{"formula": "nitrogen-doped Cu₂O with a dopant concentration of 10^15 cm⁻³, grown at 690 °C and anion share 0.8", "xc": "VASP (PBEsol)", "log10 of the holes per cm³": 20.36}
{"formula": "Na₆OS₅", "sg": "P31m, No. 157", "case": "-1.5% biaxial strain parallel to (0001)", "xc": "HSE06@PBE", "calculated smallest direct gap [eV]": 2.504}
{"formula": "c-boron monoarsenide", "case": "[111] axis strained by +3.6%, remaining dimensions unchanged", "xc": "DFT (PBE)", "calculated smallest direct gap [eV]": 2.633, "expt.": "unstrained BAs (zinc blende, F-43m): smallest direct gap = 4.12 eV (300 K, spectroscopic ellipsometry)"}
{"formula": "Mo₃Se₅Te", "sg": "Cm, No. 8", "case": "two-dimensional structure, number of layers: 1", "xc": "r²SCAN+D3(BJ)", "cleavage energy [J/m2]": 0.43}
{"formula": "As₂BrITe₂", "sg": "P3m1, No. 156", "xc": "r²SCAN, of the electrons alone, at long wavelengths", "birefringence": 1.164, "refractive index": 3.784}
{"formula": "AcCdCsTe₃", "sg": "Cmcm, No. 63", "xc": "DFT (PBE)", "density [g/cm³]": 5.39, "energy above competing phases [meV/atom]": -13, "cohesive energy [eV/atom]": 3.24}
{"formula": "BiSbSeTe2", "sg": "R3m", "case": "sheet, 1 layer", "xc": "PBE+D3(BJ)", "calculated smallest direct gap [eV]": 1.073}
{"formula": "lead titanium oxide", "sg": "P4mm, No. 99", "case": "+3% biaxial strain parallel to (001)", "xc": "DFT (PBEsol)", "lowest optical phonon at the zone centre (negative if imaginary) [cm⁻¹]": -106.5}
{"formula": "HfN₂SeZr", "sg": "P6̄m2, No. 187", "xc": "DFT (r2SCAN)", "formation energy [eV/atom]": -1.89}
{"formula": "zinc-blende ZnS", "case": "under uniaxial strain of -1% in the [111] direction", "xc": "DFT (PBEsol)", "lowest optical phonon at the zone centre (negative if imaginary) [cm⁻¹]": 282.2, "mean lattice thermal conductivity at 300 K [W/(m K)]": 41.45, "lattice thermal conductivity across the c axis at 300 K [W/(m K)]": 42.07, "lattice thermal conductivity along the c axis at 300 K [W/(m K)]": 40.23, "mean lattice thermal conductivity at 300 K with a single isotope of each element [W/(m K)]": 48.10, "expt.": "unstrained ZnS (F-43m): thermal conductivity = 27 W/(m K) (300 K); unstrained ZnS (sphalerite, F-43m): thermal conductivity = 26.6 W/(m K); unstrained ZnS (zincblende, F-43m): thermal conductivity = 26.4 W/(m K) (273 K, natural mineral)"}
{"formula": "MnPtF6", "sg": "R-3", "xc": "DFT (PBE)", "volume [Å³/atom]": 14.6, "expt.": "volume = 13.30 Å³/atom (diffraction)"}
{"formula": "SrPt2B2C", "sg": "I4/mmm", "xc": "PBEsol with the coupling to phonons", "Sommerfeld coefficient γ [mJ/(mol K²)]": 2.39}
{"formula": "As₂Cd₂Sr", "sg": "P3̄m1, No. 164", "xc": "DFT (r2SCAN)", "calculated least direct gap [eV]": 0.67}
{"formula": "Th3Be2Si3H", "sg": "P-62m", "case": "pair: Be Si", "xc": "PET-MAD, in a cluster expansion on structures that the potential relaxed and DFT didn't", "share of antisites at 1000 K by a learned potential's cluster expansion [%]": 0.0, "ordering energy by a learned potential's cluster expansion [meV per atom]": 140}
{"formula": "NbSi₃₁(100) slab", "sg": "I4̄3m, No. 217", "xc": "DFT (r2SCAN)", "surface energy [J/m2]": 1.44}
{"formula": "Sb₄SeTe₅", "sg": "C2/m, No. 12", "case": "two-dimensional structure, 2 ML", "xc": "PBE+D3(BJ)", "cleavage energy [J/m2]": 0.46}
{"formula": "scandium orthoaluminate", "sg": "R3c, No. 161", "xc": "hybrid DFT (HSE06)", "calculated band gap [eV]": 6.65}
{"formula": "BrCd", "sg": "I4/mmm, No. 139", "xc": "DD-RSH-CAM with spin-orbit coupling", "calculated band gap [eV]": 2.14}
{"formula": "B₃Ca₄LiN₆", "sg": "Im3̄m, No. 229", "xc": "DFT (r2SCAN)", "net magnetic moment [μB/atom]": 0.00}
{"formula": "Sr4Cl7F", "sg": "P-43m", "xc": "vdW-DF-C09", "formation energy [eV/atom]": -2.97}
{"formula": "chromic arsenite", "sg": "R3̄, No. 148", "xc": "r²SCAN+U", "density [g/cm³]": 4.24}
{"formula": "Ge₂Rh₂Y", "sg": "I4/mmm, No. 139", "xc": "DFT (r2SCAN)", "formation energy [eV/atom]": -0.96}
{"formula": "barium digermanide", "sg": "P3̄m1, No. 164", "xc": "DFT (PBEsol)", "remark": "doubtful: differences from other cells or methods may come from unequal k-meshes, smearings or other settings", "mean linear thermal expansion coefficient at 300 K [10⁻⁶/K]": 13.24, "thermal expansion coefficient across the c axis at 300 K [10⁻⁶/K]": 13.62, "thermal expansion coefficient along the c axis at 300 K [10⁻⁶/K]": 12.48, "mean Grüneisen parameter at 300 K": 1.299}
{"formula": "AgF₆K", "sg": "R3̄m, No. 166", "xc": "DFT (r2SCAN)", "density [g/cm³]": 3.64, "energy above competing phases [meV/atom]": 6, "cohesive energy [eV/atom]": 2.63}